Calculations on PtZrHf (space group #69) with r²SCAN yield a plasma frequency of 2.83 eV, a rms Fermi velocity of 2.72 ×10⁵ m/s, a resistivity times mean free path of 18.4 ×10⁻¹⁶ Ω m², a lowest plasma frequency of 2.73 eV, a highest plasma frequency of 2.99 eV and a resistivity times mean free path along best axis of 17.3 ×10⁻¹⁶ Ω m².

With r²SCAN with HSE06 band edges, we obtain for a Cu self-interstitial (Cuᵢ) in Cu₂O₃ (space group #43) (remark: further charges may be stable) a transition level below conduction band (+3/+2) of 1.01 eV.

With r²SCAN, we obtain for RhBiLa₂O₆ (space group #14) a shear modulus of 47.4 GPa, a Young's modulus of 129 GPa, a Poisson ratio of 0.36, a density of 7.93 g/cm³, a hydrostatic bulk modulus of 156 GPa and a universal anisotropy index of 0.94.

With N12, we obtain for Pd₂Co₃Fe₃ (space group #69) a density of states within about 0.2 eV of the Fermi level of 0.897 states/eV per atom, a spin polarisation near the Fermi level of -65.66 % and a largest spin moment on one atom of 2.662 μB.

Calculations on holes in KSe3 (space group C2) with r²SCAN + spin-orbit coupling (remark: The undoped crystal's own electrons and holes change the coefficient by 10 μV/K or more up to 10¹⁸ per cm³ at 600 K and up to 10¹⁹ at 900 K, and the second set's often at heavier doping and lower temperature too. Those values, of which some even have their sign reversed, hang on the gap, and on giving electrons and holes the same relaxation time. r2SCAN usually makes a gap too narrow. HSE06 gives these bands a gap of 1.12 eV) yield a Seebeck coefficient at 600 K (doping 1e+18 per cm³) of 528 μV/K, a Seebeck coefficient at 600 K (doping 1e+19 per cm³) of 382 μV/K, a Seebeck coefficient at 600 K (doping 1e+20 per cm³) of 197 μV/K and a Seebeck coefficient at 600 K (doping 1e+21 per cm³) of 72 μV/K.

With r²SCAN, we obtain for a (101̄1)-oriented Ga₂Ti₅C₃ surface (space group #166) a surface energy of 2.29 J/m².

Calculations on Cr₂Cs₆O₇ (space group #14) with r²SCAN+U yield a formation energy of -1.89 eV per atom.

Calculations on BiMnBaF (space group #129) with r²SCAN+rVV10 yield an electron mass (in the ab plane) of 1.6 m_e and an electron mass (along c) of 1.9 m_e.

Calculations on Zn₂ZrY (space group #123) with r²SCAN yield a density of 6.35 g/cm³.

Calculations on MoVB₂ (space group #26) with r²SCAN yield a plasma frequency of 5.07 eV, a rms Fermi velocity of 4.35 ×10⁵ m/s, a resistivity times mean free path of 9.45 ×10⁻¹⁶ Ω m², a lowest plasma frequency of 4.66 eV, a highest plasma frequency of 5.72 eV and a resistivity times mean free path along best axis of 7.85 ×10⁻¹⁶ Ω m².

Calculations on Fr4TlSbCl12 (space group P4/mmm) with r²SCAN+rVV10 yield a calculated band gap with spin-orbit coupling of 1.15 eV.

With r²SCAN, we obtain for PdIr₃Ba₂Sb₄ (space group #115) a field gradient Vzz (Ba) of -2.31 ×10²¹ V/m², a field gradient's asymmetry (Ba) of 0.73, a quadrupole coupling size (Ba) of 13.2 MHz, a highest NQR line (Ba) of 7.16 MHz, a field gradient Vzz (Pd) of 4.84 ×10²¹ V/m² and a field gradient's asymmetry (Pd) of 0.00.

Calculations on MnNiFr₂F₆ (space group #160) with r²SCAN+U yield an energy above hull of 0.0 meV/atom, a density of 6.48 g/cm³ and a formation energy with spin-orbit coupling of -2.781 eV/atom.

With r²SCAN, we obtain for Mo₂NbTi₈ (space group #12) an elastic constant (C44) of 38.1 GPa, an elastic constant (C55) of 27.9 GPa, an elastic constant (C66) of 28.5 GPa, an elastic constant (C15) of -3.9 GPa, an elastic constant (C25) of -4.8 GPa and an elastic constant (C35) of 2.8 GPa.

Calculations on wurtzite InAs (space group #186) (+2% strain along the [112̄0] axis, no transverse cell relaxation) with PBEsol (remark: without LO-TO splitting) yield a highest zone-center phonon frequency of 207 cm⁻¹. When InAs (P63mc) is measured, the highest zone-centre phonon is 217.2 cm⁻¹ (nanostructure, 78 K, Raman scattering).

With r²SCAN, we obtain for NpCu₂Sr₂S₅ (space group #12) an electron density of states mass of 7.4 m_e, an effective density of conduction states at 300 K of 5.1e+20 per cm³, a distance to the next conduction band of its spin of 0.03 eV, a hole mass of 1.2 m_e, a hole density of states mass of 1.6 m_e and an effective density of valence states at 300 K of 5.2e+19 per cm³.

Calculations on RhNi₃Y₂Ge₄ (space group #115) with r²SCAN yield a log moment slope with log volume of 4.25 and a hydrostatic bulk modulus of 137 GPa.

With r²SCAN, we obtain for AgRhSc₂ (space group #123) a field gradient Vzz (Ag) of -0.83 ×10²¹ V/m² and a field gradient's asymmetry (Ag) of 0.00.

With r²SCAN+rVV10, we obtain for TaP₄S₅Cl₅ (space group #2) a calculated least direct gap with spin-orbit coupling of 2.12 eV.

Calculations on CuCo₃Nb₂ (space group #166) (+2% (101̄0) biaxial strain, out-of-plane dimension fixed) with r²SCAN yield a density of states within about 0.2 eV of the Fermi level of 1.313 states/eV per atom, an energy relative to the unstrained cell of 16.76 meV/atom and a mean in-plane stress, positive in tension of 10.05 GPa.

With r²SCAN+rVV10, we obtain for GaTl₂K₃Br₆ (space group #12) a mean electron effective mass of 0.47 electron masses.

Calculations on holes in Rb3ScF6 (space group Fm-3m) with r²SCAN + spin-orbit coupling (remark: The holes are so heavy that they may hop rather than move in bands, which the calculation assumes) yield a highest power factor over relaxation time (300 K) of 13 ×10¹⁰ W/(m K² s), a highest power factor over relaxation time (600 K) of 15 ×10¹⁰ W/(m K² s) and a highest power factor over relaxation time (900 K) of 17 ×10¹⁰ W/(m K² s).

With r²SCAN, we obtain for ordered Na₀.₆₂₅Li₀.₃₇₅Br (space group #166) a hole mass (in the ab plane) of 2.1 m_e and a hole mass (along c) of 2.5 m_e.

With r²SCAN, we obtain for AgCaGe₂ (space group #62) a states at the Fermi level per eV per atom of its element (Ca 3d) of 0.22, a states at the Fermi level per eV per atom of its element (Ag 4d) of 0.070, a states at the Fermi level per eV per atom of its element (Ge 4s) of 0.018 and a states at the Fermi level per eV per atom of its element (Ge 4p) of 0.30.

Calculations on C₁₀H₁₈N₈O₁₄U (space group #2) with r²SCAN+rVV10 yield an elastic constant (C44) of 7.2 GPa, an elastic constant (C55) of 6.1 GPa, an elastic constant (C66) of 4.9 GPa, an elastic constant (C14) of 1.8 GPa, an elastic constant (C15) of 0.6 GPa and an elastic constant (C16) of 1.9 GPa.

Calculations on MgFeIr2 (space group Fm-3m) with r²SCAN yield a formation energy of -0.29 eV per atom.

Calculations on a neutral Se self-interstitial (Seᵢ) in Cr₅KSe₈ (space group #12) (supercell size: 28 atoms, reference: pure elements) with LDA (remark: doubtful: it includes the strain energy of another functional's geometry) yield a formation energy of 1.06 eV.

Calculations on Ba₂GeO₄ (space group #139) with PET-OMAD-S (machine-learned potential) yield a volume of 14.7 Å³ per atom.

With r²SCAN, we obtain for Tl₆Si₂O₇ (space group #147) a bulk modulus of 21 GPa.

With r²SCAN, we obtain for PtPd₂Nb (space group #123) a density of states within about 0.2 eV of the Fermi level of 1.316 states/eV per atom and a mean Fermi velocity of 2.484 10⁵ m/s.

Calculations on VGaNa₂F₈ (space group #65) with r²SCAN+U yield a mean spins with what they induce (V) of 2 μB.

Calculations on PtHfSrBaO₆ (space group #8) with PBEsol yield a mean electronic relative permittivity of 5.737 and a long-wavelength refractive index (mean over directions) of 2.395.